Computed values

NaPrMn2O6 [R32] by r²SCAN => atomic volume 10.4 A^3/atom
ringwoodite (Mg<sub>2</sub>SiO<sub>4</sub>), uniaxial strain ε = +2.4% along [001] by PBEsol => atomic volume 9.5 A^3/atom; vs experiment: unstrained Mg2SiO4 (Fd-3m): volume = 9.36 Å³/atom (diffraction)
KYO<sub>2</sub> [R-3m, #166], lattice parameters set to KLaO<sub>2</sub> values by BLYP => incompressibility 38 GPa
CsTlGe<sub>2</sub>Br<sub>6</sub> [R3m, #160] by HSEsol => calculated E<sub>g</sub> 1.43 eV
ScPb<sub>3</sub>S<sub>4</sub> [Pm-3m, #221] by PBEsol => elastic Debye temperature θ<sub>D</sub> 231.9 K
Si with 35% Ge, doped with 10^19.5 cm⁻³ Ga, grown at 900 °C by HSE (25% exact exchange in Si, 33% in Ge) defect energies with mass action => common logarithm of the number of holes per cubic centimeter 19.50, log10 of the solubility limit in cm⁻³ 20.07, solute supersaturation Δμ -0.277 eV
AgScS<sub>2</sub> [P3<sub>1</sub>21, #152], spin polarization neglected by r²SCAN => D<sub>calc</sub> 4.54 g/cm^3
U<sub>3</sub>TiGe<sub>5</sub> [P6<sub>3</sub>/mcm, #193] by r²SCAN => D<sub>calc</sub> 10.23 g/cm^3, energy relative to competing phases -68 meV per atom, E<sub>coh</sub> per atom 5.04 eV/atom, DOS(E<sub>F</sub>) 0.88 per eV per atom
double perovskite Sr<sub>2</sub>GdNbO<sub>6</sub> by r²SCAN => driving force (−ΔE) for reaction with solid Si 1.50 eV per Si atom, mass of Si taken up in step 1 relative to initial sample mass 5.9 %
CdSnS<sub>2</sub> [R3m, #160], isolated sheet, 1 layer thick by r²SCAN+D3(BJ) => cleavage energy 0.32 J m⁻²
Cs<sub>2</sub>La<sub>2</sub>Ti<sub>3</sub>O<sub>10</sub> [I4/mmm, #139] by r²SCAN => atomic volume 14.6 A^3/atom
CuCl2 [C2/c] by r²SCAN => atomic volume 22.6 A^3/atom; vs experiment: CuCl2 (C2/m): volume = 21.92 Å³/atom (diffraction)